First-principles data

At the DFT-PBEsol level, full-Heusler LuNi2Sn shows a volume of 16 Å³/atom. Experimentally, LuNi2Sn (Fm-3m) has a volume of 15.97 Å³/atom (diffraction).
At the r2SCAN+D4 level, selenium dichloride (P4_12_12) shows a field gradient Vzz at Cl of 29.75 10²¹ V/m², an asymmetry η of the gradient at Cl of 0.08, a quadrupole resonance frequency of ³⁵Cl of 29.42 MHz and a quadrupole coupling of ³⁵Cl of 58.78 MHz.
At the DFT (LDA) level, cubic barium chloride (remark: without LO-TO splitting) shows a top optical phonon of 175 cm-1.
According to DFT-HSE06, Hg3(SO4)S2 (R3m) has a calculated band gap of 3.6 eV.
According to r2SCAN+rVV10, KInC4 (P6/mmm) has an energy of formation of -0.1 eV/atom.
According to DFT-r2SCAN, Pt2Al3 (P-3m1) has a density of states within about 0.2 eV of the Fermi level of 0.164 states/eV per atom, a Drude plasma energy (mean over directions) of 5.571 eV, a Drude plasma energy (in the basal plane) of 6.093 eV, a Drude plasma energy (along c) of 4.343 eV, a resistivity times mean free path, ρλ (mean over directions) of 17.03 10⁻¹⁶ Ω m² and a resistivity times mean free path, ρλ (in the basal plane) of 14.22 10⁻¹⁶ Ω m².
According to r2SCAN+D4, Sb2Po3 (R-3m) has a calculated band gap of 0.0 eV.
According to PET-OMAD-S (machine-learned potential), LiF (Fm-3m) has a volume of 8 Å³/atom. In the lab, it shows a volume of 8.17 Å³/atom (diffraction).